According to PET-OMat-S (machine-learned potential), MgZnO2 (P-6m2) (-1% uniaxial strain along [1-100]) has a lowest optical phonon at the zone centre (negative if imaginary) of 192.3 cm⁻¹.

At the MACE-MPA-0 (machine-learned potential) level, SrMgPt6O8 (Pm-3) shows a lowest optical phonon at the zone centre (negative if imaginary) of 94.62 cm⁻¹.

According to GGA-PBEsol, β-cristobalite SiO2 (I-42d) (at 4 GPa) has a lowest optical phonon at the zone centre (negative if imaginary) of 186.0 cm⁻¹, a mean lattice thermal conductivity at 300 K of 22.37 W/(m K), a lattice thermal conductivity across the c axis at 300 K of 23.43 W/(m K), a lattice thermal conductivity along the c axis at 300 K of 20.24 W/(m K) and a mean lattice thermal conductivity at 300 K with a single isotope of each element of 22.43 W/(m K). Experimentally, SiO2 (P3121) at ambient pressure has a thermal conductivity of 10.4 W/(m K) (single crystal, along c, 300 K, TPRC recommended value from compiled measurements). Experimentally, SiO2 (amorphous, fused silica) at ambient pressure has a thermal conductivity of 1.4 W/(m K) (bulk). Experimentally, SiO2 (α-quartz, P3121) at ambient pressure has a thermal conductivity of 6.69 W/(m K) (single crystal, in the basal plane).

According to GGA-PBE, MgSnN2 (magnesium tin nitride) (P3m1) has a lowest optical phonon at the zone centre (negative if imaginary) of 128.5 cm⁻¹.

At the GGA-PBEsol level, TiRhAl2 (P-6m2) shows a lowest optical phonon at the zone centre (negative if imaginary) of 132.6 cm⁻¹.

According to PET-OMAD-S (machine-learned potential), δ-titanium hydride (Fm-3m) (at 6 GPa) has a lowest optical phonon at the zone centre (negative if imaginary) of 1257 cm⁻¹.

At the r2SCAN meta-GGA level, AlB2-type TiB2 (P6/mmm) (-1.2% uniaxial strain along [1-100]) shows a lowest optical phonon at the zone centre (negative if imaginary) of 517.5 cm⁻¹, an electron-phonon coupling constant λ of 0.117 and an electrons' mean free path at 300 K of 39.08 nm.

According to GGA-PBEsol, TiMoHfC (P63mc) has a lowest optical phonon at the zone centre (negative if imaginary) of -57.22 cm⁻¹.

According to GGA-PBEsol, MgMoN2 (P63/mmc) (at 8 GPa) has a lowest optical phonon at the zone centre (negative if imaginary) of 130.3 cm⁻¹, a mean lattice thermal conductivity at 300 K of 67.04 W/(m K), a lattice thermal conductivity across the c axis at 300 K of 82.64 W/(m K), a lattice thermal conductivity along the c axis at 300 K of 35.85 W/(m K) and a mean lattice thermal conductivity at 300 K with a single isotope of each element of 85.82 W/(m K).

According to GGA-PBEsol, antifluorite rubidium sulfide (Fm-3m) (at 4 GPa) has a lowest optical phonon at the zone centre (negative if imaginary) of 102.6 cm⁻¹, a mean lattice thermal conductivity at 300 K of 4.695 W/(m K) and a mean lattice thermal conductivity at 300 K with a single isotope of each element of 4.737 W/(m K).

At the PET-OMat-S+D3(BJ) (machine-learned potential) level, 1T-tin disulfide (-1% biaxial strain in the (0001) plane) shows a lowest optical phonon at the zone centre (negative if imaginary) of 202.7 cm⁻¹.

According to PBE+D3(BJ), InGa3Se3S (P3m1) (+1.5% uniaxial strain along [1-100]) has a lowest optical phonon at the zone centre (negative if imaginary) of 20.21 cm⁻¹.

At the GGA-PBEsol level, TaRuAgAl (I-4m2) shows a lowest optical phonon at the zone centre (negative if imaginary) of 102.5 cm⁻¹.

According to GGA-PBEsol, ZnSiN2 (zinc silicon nitride) (P3m1) (at 3 GPa) has a lowest optical phonon at the zone centre (negative if imaginary) of 160.7 cm⁻¹, a mean lattice thermal conductivity at 300 K of 68.95 W/(m K), a lattice thermal conductivity across the c axis at 300 K of 76.12 W/(m K), a lattice thermal conductivity along the c axis at 300 K of 54.62 W/(m K) and a mean lattice thermal conductivity at 300 K with a single isotope of each element of 80.71 W/(m K).

At the PET-MAD-S 1.6 (machine-learned potential) level, HfTi3C4 (P4/mmm) shows a lowest optical phonon at the zone centre (negative if imaginary) of 135.7 cm⁻¹.

According to MACE-MPA-0 (machine-learned potential), TiTaSi2 (P4/mmm) has a lowest optical phonon at the zone centre (negative if imaginary) of 46.36 cm⁻¹.

According to GGA-PBEsol, magnesite (magnesium carbonate) (at 6 GPa) has a lowest optical phonon at the zone centre (negative if imaginary) of 222.7 cm⁻¹, a mean lattice thermal conductivity at 300 K of 20.40 W/(m K), a lattice thermal conductivity across the c axis at 300 K of 20.29 W/(m K), a lattice thermal conductivity along the c axis at 300 K of 20.62 W/(m K) and a mean lattice thermal conductivity at 300 K with a single isotope of each element of 20.79 W/(m K). In experiments on MgCO3 (R-3c), the thermal conductivity is 7.95 W/(m K) (polycrystal, 99% dense, 308 K, measured on a machined disk). In experiments on MgCO3 (magnesite, R-3c) at ambient pressure, the thermal conductivity is 5.83 W/(m K) and the thermal conductivity is 5.83 W/(m K) (polycrystal, 298 K).

At the GGA-PBEsol level, InGaAl2N4 (I-42m) shows a lowest optical phonon at the zone centre (negative if imaginary) of 173.3 cm⁻¹, a mean lattice thermal conductivity at 300 K of 79.42 W/(m K), a lattice thermal conductivity across the c axis at 300 K of 89.09 W/(m K), a lattice thermal conductivity along the c axis at 300 K of 60.07 W/(m K) and a mean lattice thermal conductivity at 300 K with a single isotope of each element of 80.84 W/(m K).

At the PET-MAD-S 1.6 (machine-learned potential) level, Ga3AsSb2 (Imm2) (on the lattice of In3AsSb2) shows a lowest optical phonon at the zone centre (negative if imaginary) of 69.80 cm⁻¹.

At the GGA-PBEsol level, CuGaS2 (copper gallium sulfide) (R-3m) shows a lowest optical phonon at the zone centre (negative if imaginary) of 80.32 cm⁻¹.

According to DFT-LDA, Ga2TeSe (R3m) (+2% biaxial strain in the (0001) plane) has a lowest optical phonon at the zone centre (negative if imaginary) of 49.65 cm⁻¹.

At the GGA-PBEsol level, α-titanium (+1.6% biaxial strain in the (0001) plane, other dimensions held) shows a lowest optical phonon at the zone centre (negative if imaginary) of 131.8 cm⁻¹.

At the PET-MAD-S 1.6 (machine-learned potential) level, TiNbC (R3m) shows a lowest optical phonon at the zone centre (negative if imaginary) of 217.7 cm⁻¹.

At the MACE-MPA-0 (machine-learned potential) level, CeB6 (cerium hexaboride) (Pm-3m) shows a lowest optical phonon at the zone centre (negative if imaginary) of 190.9 cm⁻¹.